{"formula": "GdPS4 (gadolinium thiophosphate)", "sg": "I4_1/acd", "xc": "an estimate of Ce³⁺'s light (PBEsol ΔSCF and a learned potential's force constants)", "estimated Stokes shift of Ce³⁺ [eV]": 0.41, "estimated width of each of Ce³⁺'s two emission bands at 300 K [meV]": 256}
{"formula": "NaGdO2", "sg": "R-3m", "xc": "an estimate of Ce³⁺'s light (PBEsol ΔSCF and a learned potential's force constants)", "estimated Stokes shift of Ce³⁺ [eV]": 0.15, "estimated width of each of Ce³⁺'s two emission bands at 300 K [meV]": 162}
{"formula": "NaYBr4", "sg": "P2/c", "xc": "an estimate of Ce³⁺'s light (r2SCAN+U ΔSCF and a learned potential's force constants)", "estimated Stokes shift of Ce³⁺ [eV]": 0.12, "estimated width of each of Ce³⁺'s two emission bands at 300 K [meV]": 135}
{"formula": "LaMgAlSiN4", "sg": "I-4", "xc": "an estimate of Ce³⁺'s light (r2SCAN+U ΔSCF and a learned potential's force constants)", "estimated Stokes shift of Ce³⁺ [eV]": 0.14, "estimated width of each of Ce³⁺'s two emission bands at 300 K [meV]": 157}
{"formula": "SrLaAlO4", "sg": "P212121", "xc": "an estimate of Ce³⁺'s light (PBEsol ΔSCF and a learned potential's force constants)", "estimated Stokes shift of Ce³⁺ [eV]": 0.38, "estimated width of each of Ce³⁺'s two emission bands at 300 K [meV]": 246}
{"formula": "Sr3Ga3Ge2TaO14", "sg": "P321", "xc": "an estimate of Ce³⁺'s light (r2SCAN+U ΔSCF and a learned potential's force constants)", "estimated Stokes shift of Ce³⁺ [eV]": 0.35, "estimated width of each of Ce³⁺'s two emission bands at 300 K [meV]": 236}
{"formula": "SrAlSiN3", "sg": "Cc", "xc": "an estimate of Ce³⁺'s light (PBEsol ΔSCF and a learned potential's force constants)", "estimated Stokes shift of Ce³⁺ [eV]": 0.43, "estimated width of each of Ce³⁺'s two emission bands at 300 K [meV]": 261}